Computed values

Formula	Space group	System	experiment	Functional	Remark	Result
Na2MgSiS4	I-4	-	-	r2SCAN meta-GGA	-	density 2.03 g/cm³; energy above competing phases 25 meV/atom; cohesive energy 3.83 eV/atom
KCaAs	P6$_3$/mmc	-	-	HSE06 hybrid DFT	-	calculated least direct gap 1.51 eV
Ti$_3$AsSe$_3$	P6$_3$/m	-	-	r2SCAN meta-GGA	-	root-mean-square Fermi velocity 2.11 10⁵ m/s; ratio of the highest to the lowest plasma frequency 1.52
AgGaTe2	P-4m2	-	AgGaTe2 (I-42d): band gap = 1.15 eV; AgGaTe2 (chalcopyrite, I-42d): band gap = 1.32 eV (298 K, direct)	QSGW with the vertex	-	band gap by QSGW with the vertex 0.81 eV; least direct gap by QSGW with the vertex 0.81 eV
NaNCO	R3m	at 7.5 GPa	-	PW91	-	electron effective mass 0.62 m_e
Ni3Al4	C2/m	-	-	EAM (force field)	-	volume 13.9 Å³/atom
ScRhSb	Pnma	-	-	r2SCAN meta-GGA	-	share of sunlight that a flat surface absorbs 52 %; plasmonic quality −ε1/ε2 at 633 nm 0.00; reflectance at 633 nm 43 %
HfMoN$_2$	P$\bar{6}$m2	-	-	r2SCAN meta-GGA	doubtful	resistivity from phonons at 300 K (in the basal plane) 55.40 μΩ cm; resistivity from phonons at 300 K (along c) 301.8 μΩ cm; electron-phonon coupling constant λ 0.238; electrons' mean free path at 300 K 7.125 nm